DFT results

## Au2 Li1 Zn2 in C2/m, #12
r2SCAN meta-GGA results
cell volume per atom: 15.1 Å^3/atom

## lead fluoride iodide in P4/nmm, #129
r2SCAN+rVV10 results
energy above the hull (EAH): 0.0 meV atom⁻¹
energy of cohesion: 3.50 eV atom⁻¹
calculated density: 7.43 g/cc
formation energy E$_f$ calculated with spin–orbit coupling (SOC): -1.573 eV atom⁻¹

## Ba13 P22 Si6 Sn8 in I-42m, #121
r2SCAN+rVV10 results
energy above the hull (EAH): 0.0 meV atom⁻¹
energy of cohesion: 4.21 eV atom⁻¹
calculated density: 4.48 g/cc
formation energy E$_f$ calculated with spin–orbit coupling (SOC): -0.873 eV atom⁻¹

## Fe3Rh4In in P4/mmm
r2SCAN meta-GGA results
average Bader volume of Fe: 10.6 Å3
average Bader volume of Rh: 16.9 Å3
average Bader volume of In: 14.1 Å3

## Cu4 Pd1 Ti1 in F-43m, #216
r2SCAN meta-GGA results
L* value: 80
CIELAB a*: -6
b* (CIELAB color): 1
C*: 6

## C$_4$H$_{10}$F$_4$SiS$_2$ in P2$_1$/c, #14
SCAN0 results
theoretical electronic band gap: 7.68 eV

## S8 Sc5 Y3 in R-3m, #166
r2SCAN meta-GGA results
L* value: 86
CIELAB a*: -2
b* (CIELAB color): 40
C*: 40

## Ca4 O6 Rh1 in R-3c, #167, 300 K
r2SCAN meta-GGA results
a-axis κ$_{ph}$ within one 100 nm crystallite: 3.0 W/(m·K)
κ$_L$ along b in a single 100 nm grain: 3.0 W/(m·K)
phonon thermal conductivity in the c direction inside one 100 nm grain: 4.9 W/(m·K)

## B16 Bi8 Fe7 La1 O48 in P-1, #2
r2SCAN+U results
remark: the magnetic order is undecided
maximum local moment m$_{max}$: 4.07 μB

## Ag2 K3 Rb1 Sb2 in Pm, #6
r2SCAN+rVV10 results
V$_{zz}$ at the Rb nucleus: -2.83 ×10²¹ V/m²
EFG asymmetry (Rb): 0.25
Rb quadrupolar coupling constant C$_Q$ (absolute value): 9.14 MHz
highest zero-field quadrupole resonance frequency of the Rb nuclei: 4.62 MHz
V$_{zz}$ at the Ag nucleus: -18.7 ×10²¹ V/m²
EFG asymmetry (Ag): 0.15

## Ba1 Na1 Sb1 Se3 in P2$_1$/c, #14
r2SCANh results
cell volume per atom: 30.8 Å^3/atom
expt.: volume = 30.18 Å³/atom (296 K, diffraction)

## (010)-oriented In1 Mo1 O4 surface in Cmmm, #65, 10.2-Å-thick slab
HSE06 hybrid DFT results
remark: doubtful: the run may have ended in a false, metastable or unconverged electronic or spin state
theoretical electronic band gap: 0.00 eV

## URh2B2C in I4/mmm
r2SCAN meta-GGA results
DOS at the Fermi level (SOC included): 0.30 per eV per atom

## lanthanum yttriate in C2, #5
r2SCAN meta-GGA results
energy above the hull (EAH): 29 meV atom⁻¹
energy of cohesion: 7.06 eV atom⁻¹
calculated density: 5.51 g/cc

## orthorhombic silver metaniobate in Pbcm, #57
r2SCAN meta-GGA results
energy above the hull (EAH): 15 meV atom⁻¹
energy of cohesion: 5.64 eV atom⁻¹
calculated density: 6.75 g/cc
expt.: AgNbO3 (perovskite type): density = 6.782 g/cm³ (X-ray cell volume)

## As1 Hg1 S3 Tl1 in Cmce, #64, conduction-band electrons
r2SCAN + SOC results
S at carrier concentration 1e+18 cm⁻³ and T = 300 K: -430 μV/K
S at carrier concentration 1e+19 cm⁻³ and T = 300 K: -237 μV/K
S at carrier concentration 1e+20 cm⁻³ and T = 300 K: -83 μV/K

## Ba4PtO6 in R-3c, (01-12) surface, ending in half a plane of Ba over O, from the bulk band edges
r2SCAN meta-GGA results
remark: The ionisation energy lies outside the usual range, so it may be wrong
surface electron affinity (EA): -0.76 eV

## Cs3 Dy1 S6 Tb2 in C2/m, #12, V$_{\mathrm{Cs}}$, Wyckoff site 4g, x = 0, y = 0.33, z = 0, growth conditions minimizing the defect's E$_{form}$
r2SCAN+rVV10 with HSE06 band edges results
remark: further charges may be stable
formation energy E$_f$ of the defect with charge 0 for a Fermi level at the top of the valence band: 1.15 eV
formation energy E$_f$ of the defect with charge -1 for a Fermi level at the top of the valence band: 1.50 eV

## Fe1 Ir1 Pt2 in Cmmm, #65
r2SCAN meta-GGA results
N(E$_F$): 0.77 per eV per atom

## Cd1 Cl8 Cu3 in C2/m, #12
r2SCAN+rVV10 results
energy above the hull (EAH): 33 meV atom⁻¹
energy of cohesion: 2.95 eV atom⁻¹
calculated density: 3.70 g/cc

## (101)-oriented Ag1 Ga1 S1 Se1 surface in I2$_1$2$_1$2$_1$, #24, Ag termination above S, from the bulk band edges
HSE06 hybrid DFT results
valence band maximum below the vacuum level: 6.08 eV

## Ag4 Al3 Ca2 Mg1 in P-4m2, #115
r2SCAN meta-GGA results
intraband plasma frequency: 5.66 eV
RMS Fermi velocity: 7.54 ×10⁵ m/s
bulk resistivity × electron mean free path: 12.1 ×10⁻¹⁶ Ω m²
lowest plasma frequency ω$_p$: 4.98 eV
maximum plasma frequency: 5.96 eV
ρλ product along the best axis: 10.6 ×10⁻¹⁶ Ω m²

## Pd6 Sb3 Sr2 in P-62m, #189
r2SCAN meta-GGA results
interband imaginary permittivity ε″ at 0.5 eV: 42
interband imaginary permittivity ε″ at 0.75 eV: 36
interband imaginary permittivity ε″ at 1 eV: 30
interband imaginary permittivity ε″ at 1.25 eV: 28
interband imaginary permittivity ε″ at 1.5 eV: 23
interband imaginary permittivity ε″ at 2 eV: 19

## C2 Na1 O6 Yb1 in Pmc2$_1$, #26
r2SCAN shifted to the HSE06 gap results
threshold energy for direct absorption of 1 per micrometer: 3.25 eV
theoretical onset energy in excess of the band gap E$_g$: 0.00 eV
threshold energy for direct absorption of 10 per micrometer: 3.33 eV
α$_{direct}$ at λ = 589 nm: 0.00 per μm
theoretical maximum power conversion efficiency of a 0.5 μm thick solar cell from direct absorption: 2.5 %

## Lu(10-11) (P6$_3$/mmc)/Ag$_2$GeS$_3$(100) (Cmc2$_1$) interface
r2SCAN+rVV10 results
smallest cross-interface atomic separation: 2.53 Å
dipole potential step across the interface: -1.74 eV

## C12H14FeN4O6 in P-1
r2SCAN+rVV10 results
N 2p PDOS per atom integrated over occupied states: 3.3
mean energy of the filled nitrogen 2p states measured from the valence band edge: -5.64 eV
H 1s PDOS per atom integrated over occupied states: 0.5
mean energy of the filled hydrogen 1s states measured from the valence band edge: -7.18 eV

## (001)-oriented Al2 Ir1 O6 surface in P4$_2$/mnm, #136, AlO$_2$ termination above IrO$_2$
r2SCAN meta-GGA results
work function φ: 5.57 eV

## Ga1 P1 S2 Se2 in C2, #5
vdW-DF-C09 results
remark: doubtful: it includes the strain energy of another functional's geometry
heat of formation: -0.43 eV atom⁻¹

## Cu6 Si1 Sn1 in Pmm2, #25
r2SCAN meta-GGA results
shear modulus of elasticity: 51.2 GPa
E: 137 GPa
Poisson's ratio ν: 0.34
calculated density: 8.51 g/cc
hydrostatic bulk modulus: 137 GPa
Ranganathan–Ostoja-Starzewski anisotropy index: 0.51

## Mg6In2N in P4/mmm, neutral Ne interstitial, 36-atom cell
HSE06 hybrid DFT results
electronic density of states near the Fermi level (within about 0.4 eV): 0.262 states/eV per atom

## La2Ir4ZnAs3 in P-4m2
r2SCAN meta-GGA results
cell volume per atom: 18.5 Å^3/atom

## F1 Ni1 O3 Sr2 in I4mm, #107
r2SCAN+U results
average Sr Bader charge: 1.62 e
average Ni Bader charge: 1.39 e
average O Bader charge: -1.25 e
average F Bader charge: -0.87 e